BN [No. 216]
functional: PBEsol
average volume per atom: 5.9 A^3/atom
experiment: volume = 5.91 Å³/atom (diffraction)

NiCd2 [No. 123]
functional: r2SCAN
average volume per atom: 18.9 A^3/atom

Ru2Cu [No. 164]
functional: PBE
average volume per atom: 13.4 A^3/atom

Cd3SCl4 [No. 156]
functional: PBE+D3
average volume per atom: 23.9 A^3/atom

Nb7Cu [No. 166]
functional: r2SCAN
average volume per atom: 17.4 A^3/atom

Li3Sc(BO3)2 [No. 14]
functional: r2SCAN
average volume per atom: 9.6 A^3/atom
experiment: volume = 9.69 Å³/atom (293 K, diffraction)

C15 LaPt2
functional: LDA
average volume per atom: 19.0 A^3/atom
experiment: volume = 19.63 Å³/atom (diffraction)

CsTlH2 [No. 63]
functional: r2SCAN
average volume per atom: 27.2 A^3/atom

Rb2LiScF6 [No. 225]
functional: HSE06
average volume per atom: 14.8 A^3/atom

Li2O2 [No. 187]
functional: r2SCAN
average volume per atom: 8.2 A^3/atom
experiment: Li2O2 (P63/mmc): volume = 8.37 Å³/atom (diffraction)

La2(CN2)NCl [No. 65]
functional: r2SCAN
average volume per atom: 18.2 A^3/atom
experiment: volume = 18.23 Å³/atom (293 K, diffraction)

Na3LiO2 [Pn-3m]
functional: PBEsol
average volume per atom: 12.8 A^3/atom

Hg2Mo2O7 [No. 2]
functional: r2SCAN
average volume per atom: 16.8 A^3/atom

Rb2BaO2 [No. 164]
functional: r²SCAN+rVV10
average volume per atom: 24.2 A^3/atom

MnP2O7 [C2]
functional: r²SCAN+U
average volume per atom: 10.6 A^3/atom

AuTe2Cl [No. 63]
functional: rev-vdW-DF2
average volume per atom: 27.3 A^3/atom
experiment: volume = 26.16 Å³/atom (diffraction)